Tables give the electron affinity of Dy as 1.5 kJ/mol.

Ir has an electron affinity of 151 kJ/mol.

Yb has no positive electron affinity: its atomic anion is unbound.

The measured electron affinity of P is 72 kJ/mol.